At the GGA-PBE level, As1 O2 Zr2 [#194] shows a volume of 15 Å³/atom.
According to r²SCAN, Be3 Ru1 [#139] has a volume of 9 Å³/atom.
According to r²SCAN, NaTaNi2Sb2 [I-42d] has a volume of 18 Å³/atom.
According to r2SCAN+U, Fe1 Mg1 O4 Si1 [#74] has a volume of 10 Å³/atom.
According to WC, Sr4SeO3 [Pm-3m] has a volume of 21 Å³/atom.
At the AM05 level, Pd3CoSeSTe2 [P3m1] (1 + 1 superlattice) shows a volume of 18 Å³/atom.
At the PET-OMat-S (machine-learned potential) level, AuCu3-type YIn3 [#221] (-0.5% isotropic strain within the (001) plane) shows a volume of 25 Å³/atom. Experimentally, unstrained YIn3 (Pm-3m) has a volume of 24.33 Å³/atom (diffraction).
At the PET-OMat-S (machine-learned potential) level, Al1 Au1 Sc1 [#186] shows a volume of 19 Å³/atom.
At the DFT-LDA level, CaAuBi [F-43m] shows a volume of 26 Å³/atom. When it is measured, the volume is 26.80 Å³/atom (diffraction).
According to r2SCAN+rVV10, stannite Cu2ZnSiTe4 [#121] has a volume of 26 Å³/atom.
At the r²SCAN level, Au1 Ho1 Pb1 [#216] shows a volume of 26 Å³/atom. Experiment gives it a volume of 25.27 Å³/atom (diffraction).
At the r²SCAN level, ScAl3 [I4/mmm] shows a volume of 17 Å³/atom.
At the GGA-PBEsol level, Ga1 P1 (-3% isotropic strain within the (111) plane) shows a volume of 19 Å³/atom. In experiments on unstrained Ga1 P1 (F-43m), the volume is 20.24 Å³/atom (diffraction).
According to r2SCAN+U, Cr1 Fe3 O6 [#36] has a volume of 11 Å³/atom.
At the PET-OMat-S (machine-learned potential) level, clausthalite (PbSe) shows a volume of 30 Å³/atom. When it is measured, the volume is 28.71 Å³/atom (diffraction).
According to vdW-DF-cx, Ni2 Si2 Y1 [#139] has a volume of 15 Å³/atom. As measured, it has a volume of 14.97 Å³/atom (diffraction).